Calculated properties

HgMo2Te4 in P-3m1, neutral tellurium vacancy defect (VTe), Te-rich by r²SCAN+rVV10 → ΔEf 2.79 eV
lanthanum lutetium oxide in R-3, at 600 K by r²SCAN → frequency at 50% cumulative lattice thermal conductivity for 100 nm grains 59 cm-1, frequency at 90% cumulative lattice thermal conductivity for 100 nm grains 160 cm-1
Mg4SnSb in P4/mmm by r²SCAN → ρλ figure of merit along the worst transport axis 18.1 ×10⁻¹⁶ Ω m²
TlSr2MnCl8 in P2/m by r²SCAN+U+rVV10 → separation of the two highest valence bands in the VBM spin channel 0.38 eV
HgZn2Se3 in Cc, pair of Hg_Zn and Zn_Hg antisite defects, charge: 0 by r²SCAN+rVV10 → energy required to interchange two atoms on nearby lattice sites 0.05 eV
HfO2(101) [P42/nmc]/NbBO4(100) [I41/amd] stack by r²SCAN+rVV10 → interface separation energy 1.74 J m-2, minimum interfacial distance 1.85 Å, dipole potential step across the interface -0.950 eV
Ni5Zn2Sn in I4/mmm by r²SCAN → nickel 3d density of states at the Fermi energy per eV per nickel atom 0.53, zinc 3d density of states at the Fermi energy per eV per zinc atom 0.013, tin 5s density of states at the Fermi energy per eV per tin atom 0.053, tin 5p density of states at the Fermi energy per eV per tin atom 0.28
HoMn2 in P63/mmc by r²SCAN, for the best-conducting or the mean polarisation → lowest plasmon energy ħω_p (highest-conductivity or averaged polarization) 14.05 eV
Cd4Zn3S5Te2 in R3m, -1% biaxial strain in the (0001) plane by PET-OMat-S+D3(BJ) (machine-learned potential) (remark: without LO-TO splitting) → highest-frequency Γ mode without LO–TO splitting 323 cm-1
SrCoNi3O8 in R-3m by CHGNet 0.3.0 (machine-learned potential) (remark: without LO-TO splitting) → highest-frequency Γ mode without LO–TO splitting 574 cm-1
MgGaAlSiN4 in I-4 by r²SCAN+rVV10 → cell volume per atom 10.7 Å3/atom
YScS2 in R-3m by r²SCAN → zz component of the S electric-field-gradient tensor in its principal axis system -0.03 ×10²¹ V/m²
CaMgTi2O6 in R3 by r²SCAN (remark: signs depend on the cell's orientation) → piezoelectric stress coefficient e11 0.49 C m⁻², piezoelectric stress coefficient e14 0.02 C m⁻², piezoelectric stress coefficient e15 -0.16 C m⁻², piezoelectric stress coefficient e22 -0.08 C m⁻², piezoelectric stress coefficient e31 -0.26 C m⁻², piezoelectric stress coefficient e33 -0.80 C m⁻²
Sc8PdCu2 in C2/m, silver atom occupying a copper lattice site (AgCu), 12.5% Ag by PBEsol → mean density of states in a window of roughly ±0.4 eV centred on EF 0.999 states/eV per atom
silver aluminum sulfide in P3m1, -3% biaxial strain in the (0001) plane by PBEsol → lowest optical-branch frequency at the BZ center (negative for an imaginary mode) 43.15 cm-1, average high-frequency dielectric constant 8.286, static refractive index n(0) averaged over directions 2.879, Δn (ne − no) 0.244 [experiment: unstrained AgAlS2 (chalcopyrite, I-42d): refractive index = 2.3]
Ba8NiAg2 in C2/m by r²SCAN+rVV10 → saturation magnetic polarisation Js 0.005 T, spin polarization at the Fermi level -21 %
Ba2Ca(BO3)2 in C2/m, fluorine atom occupying an oxygen lattice site (FO), site 4i at 0.28 0 0.18 by r²SCAN with HSE06 band edges → trap level Et − Ev (+/−) 4.36 eV, trap depth Ec − Et (+/−) 1.53 eV
Zr2O in P-3m1 by HSE06 → calculated band gap Eg 0.00 eV
Ti6CuGa2 in P-62m, (10-10) surface, 12.6 Å film by HSEsol → mean density of states in a window of roughly ±0.2 eV centred on EF 0.753 states/eV per atom
HgGaAlS3Se in P1, -3% biaxial strain in the (010) plane by HSE06 → calculated band gap Eg 2.50 eV
FrYTe2 in R-3m by r²SCAN+rVV10 → Y 4d orbital occupancy per atom 1.8, Te 5s orbital occupancy per atom 1.8, occupied Te 5s band center relative to the valence band maximum -10.16 eV, Te 5p orbital occupancy per atom 4.9, occupied Te 5p band center relative to the valence band maximum -1.61 eV
Hf8C3P2N3 in P-3m1 by r²SCAN → ρλ figure of merit along the worst transport axis 168 ×10⁻¹⁶ Ω m²
Ca3VBr8 in R-3m by HSE06 → calculated direct band gap 4.17 eV
Hg8Cd7WTe8S8 in P1 by r²SCAN+rVV10 → compression modulus 30 GPa
Mg4Au3In (10-10) surface in R-3m, 4.1 Å film by PBEsol → mean density of states in a window of roughly ±0.2 eV centred on EF 0.493 states/eV per atom
Nb6RhPd in P4/mmm by r²SCAN → shear modulus G 76 GPa, modulus of elasticity 202 GPa
In2GaAlTe4 in C2 by r²SCAN and r²SCAN+rVV10 → clamped-ion dielectric permittivity ε(∞) 14.9, ionic dielectric constant 8.69, n 3.86, n_max − n_min 1.237, sub-bandgap reflectance 0.347, clamped-ion polarisability 51.0 Å³ per formula unit
chromium monocarbide in Cmcm by r²SCAN → mean density of states in a window of roughly ±0.2 eV centred on EF 0.548 states/eV per atom, avg. Fermi velocity vF 3.825 10⁵ m/s
Fm-3m Pd(100) on Pnma BeAl2O4(100) by r²SCAN+rVV10 (remark: this method failed a lab check: work of separation) → interface separation energy 1.79 J m-2
CaMg2Ga10 in Fmmm by r²SCAN → formation energy -0.07 eV/atom
ZrAgGa in P-62m by r²SCAN → real part of the relative permittivity at 633 nm 2.8, Im(ε) at 633 nm 23
C4H12Cl4S2Zr in Cc by r²SCAN+rVV10 → cell volume per atom 14.1 Å3/atom [experiment: volume = 14.42 Å³/atom (120 K, diffraction)]